{"formula": "Sr2TiMoO6", "sg": "C2/m, No. 12", "xc": "r²SCAN+U", "calculated least direct gap [eV]": 0.62}
{"formula": "pyrite-type osmium disulfide", "sg": "Pa-3, No. 205", "case": "on the r2SCAN structure", "xc": "LC-ωPBE", "calculated least direct gap [eV]": 5.31}
{"formula": "ErFeO3", "sg": "Pnma", "measured": "ErFeO3 (Pnma): band gap = 2.1 eV (nanostructure)", "xc": "HSE", "remark": "4f levels left out", "calculated least direct gap [eV]": 3.66}
{"formula": "NaAgMgI4", "sg": "Imma", "xc": "r²SCAN+rVV10", "calculated least direct gap [eV]": 2.81, "calculated band gap with spin-orbit coupling [eV]": 2.54}
{"formula": "Ca3IrO6", "sg": "R-3, No. 148", "xc": "GW (G₀W₀@r²SCAN)", "calculated least direct gap [eV]": 2.18, "distance between the two spins' valence tops [eV]": 0.10, "distance between the two spins' conduction bottoms [eV]": 0.09, "quasiparticle weight at valence top": 0.70, "quasiparticle weight at conduction bottom": 0.71}
{"formula": "In3AsP2", "sg": "Imm2, No. 44", "xc": "HSE", "calculated least direct gap [eV]": 1.04}
{"formula": "Rb2PuBr6", "sg": "P4/mnc, No. 128", "xc": "HSE", "calculated least direct gap [eV]": 2.19}
{"formula": "Cs4HF3", "sg": "Pm-3m, No. 221", "xc": "r²SCAN+rVV10", "calculated least direct gap [eV]": 3.17}